Simulation summary

Experimentally, SnSe (Pnma) has a cohesive energy of 619 kJ/mol (heats of formation). Experimentally, SnSe (orthorhombic distorted rock salt, Pnma) has a density of 6.18 g/cm³ (300 K). tin(II) selenide in Cmc2<sub>1</sub>, no. 36 was studied in r2SCAN+rVV10, where its density equals 6.04 g/cm³ and its cohesive energy equals 3.55 eV/atom. Within PBEsol, Sr2CrTiO6 in Fm-3m is found to have a formation energy of -2.9 eV/atom. When TiB (Pnma) is measured, the band gap is 0 eV (a metal, no gap). TiB in Pnma was studied in r²SCAN, where its calculated band gap equals 0.0 eV. Within PBEsol, cubic boron monoarsenide in F-43m, no. 216 (remark: doubtful) is found to have an electron effective mass of 0.29 m_e. Within LDA, the (11-20) face of AlInNSb in R3m, no. 160 (7.7 Å thick film) is found to have a surface energy of 0.4 J/m2. Experiment gives MnO2 (P42/mnm) an ordered moment of 2.34 μB (for Mn). manganese(IV) oxide in I4/m, no. 87 was studied in r2SCAN+rVV10, where its largest atomic moment equals 2.45 μB, its magnetisation equals 0.00 T and its lead of parallel spins over the best other order equals -45 meV per magnetic atom. RaBa2Cl6 in Immm was studied in DD-r2SCANH with spin-orbit coupling, where its calculated band gap equals 8.5 eV. Within r²SCAN, Pt<sub>4</sub>Y<sub>5</sub>Lu in P4/mbm, no. 127 is found to have a magnetic moment of 0.0 μB/atom. As measured, AgInS2 (I-42d) has a volume of 24.16 Å³/atom (diffraction). Within r²SCAN, chalcopyrite AIS is found to have a volume of 25 Å³/atom. gray tin (elemental tin) was studied in r²SCAN (remark: doubtful), where its density of states within about 0.2 eV of the Fermi level equals 0.031 states/eV per atom. OsMoTa<sub>2</sub> in Fm-3m, no. 225 was studied in r²SCAN, where its volume equals 16 Å³/atom. Within r²SCAN, ZrHfN<sub>2</sub> in P4/mmm, no. 123 is found to have a formation energy of -1.9 eV/atom. Within PBEsol, Si: silicon with 1 Pd and 2 H added, and 1 Si removed, in charge state −1, structure c9ffad is found to have an energy from the start of -1.82 eV. Within r²SCAN, Fe<sub>3</sub>MoSi<sub>6</sub> in P-4c2, no. 116 is found to have a formation energy of -0.1 eV/atom. Within r2SCAN+rVV10, MgH<sub>2</sub>F<sub>4</sub> in P2<sub>1</sub>/c, no. 14 is found to have a volume of 9 Å³/atom. In the lab, unstrained NiO (R-3m) shows an ordered moment of 1.94 μB (for Ni, 2 K, neutron powder diffraction). nickel monoxide in R-3m, no. 166 ((0001) biaxial strain, ε<sub>∥</sub> = -3%) was studied in revPBE, where its largest spin moment on one atom equals 1.337 μB.